Simulation summary

Task: estimate the DFT-r2SCAN result for CaNF (C2/m, No. 12).
Answer: effective mass of electrons 2.00 m₀

Q: What does DFT-r2SCAN give for CdMo6S8 (R-3)?
A: The elastic constant C15 is 9.6 GPa.

Task: estimate the DFT-r2SCAN result for K3Lu(PO4)2 (P-3, No. 147).
Answer: atomic volume 14.7 Å3/atom
Experimentally, it has a volume of 14.68 Å³/atom (diffraction).

Task: estimate the r2SCAN+rVV10 result for Ho3GaTe2 (C2/m, No. 12).
Answer: incompressibility 63 GPa

Task: estimate the DFT-PBEsol result for EuTl2 (P6_3/mmc, No. 194).
Answer: a-axis resistivity at 300 K 45 μΩ-cm, b-axis resistivity at 300 K 46 μΩ-cm and ρ_c(300 K) 91 μΩ-cm

Q: What does r2SCAN with HSE06 band edges give for a Ba-site vacancy in Ba2HfTiO6 (P4mm, No. 99) (in the growth that favours it most)?
A: The formation energy (E_F = E_g/2) is 0.89 eV.

Task: estimate the PET-OMat-S (machine-learned potential) result for HfFePtSi2 (I-4m2, No. 119).
Answer: G_VRH 82.94 GPa, VRH-averaged elastic modulus E 216.7 GPa, elastic stiffness constant C11 257.8 GPa, elastic stiffness constant C12 156.9 GPa, elastic stiffness constant C13 130.4 GPa and elastic stiffness constant C33 329.2 GPa

Task: estimate the DFT-r2SCAN result for Li2CaHfF8 (I-4, No. 82) (at 600 K).
Answer: percentage ratio of third-order to harmonic forces under classical thermal sampling 26, percentage contribution of four-phonon processes to the scattering of heat-carrying phonons 14 and percentage contribution of tunneling to thermal conductivity 32

Q: What does DFT-r2SCAN give for Ca2RhPt3Ga4 (P-4m2)?
A: The Im ε_inter at ħω = 3 eV is 7.6 and the Im ε_inter at ħω = 5 eV is 5.6.

Task: estimate the SOGGA result for a neutral Pt vacancy (site 1 of 3) in La4Pt3Zn (Pmm2) (32-atom cell).
Answer: DOS near E_F (about ±0.4 eV) 0.856 states/eV per atom

Task: estimate the DFT-PBEsol result for Ta2Cu (I4/mcm).
Answer: elastic stiffness constant C33 332.6 GPa, elastic stiffness constant C44 102.2 GPa, ħω_p (directional average) 3.505 eV, free-carrier plasma energy in the ab plane 3.453 eV, c-axis Drude plasma frequency 3.606 eV and orientationally averaged ρλ figure of merit 13.98 10⁻¹⁶ Ω m²

Q: What does DFT-r2SCAN give for Ti5MnGa2 (I4/mmm, No. 139)?
A: The Ga quadrupolar coupling magnitude is 12.0 MHz and the highest-frequency Ga NQR line is 5.98 MHz.

Task: estimate the DFT-r2SCAN result for Ca2Rh3Ir (R-3m, No. 166).
Answer: volume magnetization μ_0M 0.081 T and P(E_F) -15 %

Q: What does DFT-r2SCAN give for HfNb2Co9 (R-3m, No. 166)?
A: The magnitude of the Hf spin magnetic moment with spin-orbit coupling is 0.32 μ_B, the magnitude of the Co spin magnetic moment with spin-orbit coupling is 1.69 μ_B and the net μ_spin (SOC) is 13.63 μB per formula unit.

Task: estimate the LAK result for ScNi (Pm-3m, No. 221).
Answer: formation enthalpy -0.39 eV atom⁻¹
When it is measured, the formation enthalpy is -89.4 kJ/mol (powder, direct synthesis calorimetry).

Q: What does Stillinger-Weber (force field) give for Cd2Zn3S2Se3 (Imm2, No. 44)?
A: The G_VRH is 29.60 GPa, the VRH-averaged elastic modulus E is 77.34 GPa, the Poisson's ratio (Voigt–Reuss–Hill average) is 0.306, the speed of sound (longitudinal, polycrystalline) is 4.551 km/s, the polycrystalline transverse sound velocity is 2.404 km/s and the Debye temperature from elastic constants is 279.7 K.

Q: What does DFT-HSE06 give for Cd3CrO6 (P-1, No. 2)?
A: The theoretical min. direct gap is 2.87 eV.

Task: estimate the vdW-DF3-opt2 result for Mg2GeSe4 (Pnma, No. 62).
Answer: formation enthalpy -0.84 eV atom⁻¹

Task: estimate the r2SCAN+rVV10 with HSE06 band edges result for an As dopant on a S site in Rb6InP3S14 (C2/c, No. 15) (site 8f at 0.13 0.39 0.24).
Answer: no-phonon line energy for hole trapping by the defect in charge state -1 1.80 eV, relaxation energy for hole capture in charge state -1 0.49 eV, mean energy of the phonons coupled to hole capture by a centre of charge -1 38 meV, HR factor S, lower limit (h⁺ capture, charge state -1) 13.0, classical activation energy for non-radiative capture of a hole by the defect with charge -1 0.88 eV and photoluminescence peak energy for radiative recombination of a valence-band hole with the defect in charge state -1 1.31 eV

Task: estimate the PET-OMAD-S (machine-learned potential) result for LaCuSnS3 (P2_1/m, No. 11).
Answer: atomic volume 22.4 Å3/atom

Q: What does r2SCAN+U give for La2FeGaO6(20-1) surface (P2_1/c, No. 14)?
A: The specific surface energy is 1.30 J m⁻².

Q: What does DFT-HSE06 give for a Ge dopant on a B site in takedaite (Ca3(BO3)2)?
A: The (0/+) charge transition level above the VBM is 2.56 eV, the (0/+) charge transition level below the CBM is 4.20 eV, the (−/0) charge transition level above the VBM is 3.21 eV and the (−/0) charge transition level below the CBM is 3.54 eV.

Task: estimate the DFT-r2SCAN result for ScRuRhGa (Pmmm, No. 47).
Answer: average interband contribution to Im(ε) in the 800–2500 nm range 22

Task: estimate the r2SCAN+rVV10 result for a film of I4_1/amd tin (101) on Fm-3m diiridium phosphide (111).
Answer: ideal work of separation (W_sep) 2.64 J m⁻², shortest film–substrate distance 2.66 angstrom and work function difference (film minus the substrate) -0.971 eV